First-principles data

PBEsol predicts that cubic perovskite MgTlF₃ (P = 2 GPa) has a calculated bandgap energy of 4.01 eV.
PBEsol gives Ba2IrZnO6 (Fm-3m) (+2% biaxial strain in the (001) plane) (remark: not the ground state) a largest single-site spin moment (m_max) of 1.104 μB, a strain energy of 5.227 meV/atom and an average in-plane stress (tensile positive) of 3.151 GPa.
r²SCAN predicts that Y3GaS6 (Cmc21) (at 600 K) has a lattice thermal conductivity κL of 1.8 W/m·K, an isotopically pure κph of 1.8 W/m·K, a lattice thermal conductivity κL for 100 nm grains of 1.4 W/m·K, a phononic thermal diffusivity of 1.0 mm²/s, a constant-volume heat capacity of 1.76 MJ/(m³ K) and a heat-capacity-weighted mean anharmonic linewidth relative to frequency (%) of 3.4.
r2SCAN+rVV10 gives 3R-Ta₂CS₂ (R3̄m, No. 166) a calculated band gap in the presence of spin-orbit coupling of 0.00 eV.
r²SCAN gives Cr3SnS8 (R-3m) a volume magnetization μ0M of 0.31 T and a degree of spin polarisation at the Fermi energy of 71 %.
SevenNet-l3i5 (machine-learned potential) predicts that MnAl₂S₂Se₂ (P1, No. 1) has a softest optical mode frequency at q = 0 (negative if unstable) of 85.76 cm-1.
HSE06 predicts that MgSb₂O₆ (P3̄1m, No. 162) has a calculated direct band gap of 4.31 eV. As measured, MgSb2O6 (P42/mnm) has an optical gap of 4.3 eV (powder, optical).
r²SCAN predicts that LaTiGe₃ (P6₃/mmc, No. 194) has an elastic constant C11 of 204 GPa, an elastic constant C12 of 60.2 GPa, an elastic constant C13 of 46.1 GPa, an elastic constant C33 of 166 GPa and an elastic constant C44 of 62.1 GPa.
optB88-vdW predicts that HfZr4NbN6 (P3m1) has a density of electronic states g(E) within roughly 0.4 eV on either side of the Fermi level of 0.343 states/eV per atom.
r²SCAN gives Y6Zn5In (Immm) a shear modulus of elasticity of 38.7 GPa, a Young's modulus of elasticity of 96.9 GPa, a Poisson's ratio of 0.25, a density of 5.78 g/cm³, a bulk modulus under hydrostatic loading of 64.8 GPa and a Ranganathan–Ostoja-Starzewski anisotropy index of 0.75.
r²SCAN gives Cr₃Al (Pm3̄n, No. 223) an absorptive part of the interband relative permittivity at 3 eV of 19 and an absorptive part of the interband relative permittivity at 5 eV of 9.7.
r²SCAN gives Ca₃Rh₂Zn (R3̄c, No. 167) an average Bader charge of Ca of 1.31 e, an average Bader charge of Rh of -1.65 e and an average Bader charge of Zn of -0.63 e.